Ionization energy
- promethium (Pm): 5.58 eV
- samarium (Sm): 5.64 eV
- europium (Eu): 5.67 eV
- gadolinium (Gd): 6.15 eV
- terbium (Tb): 5.86 eV
- dysprosium (Dy): 5.94 eV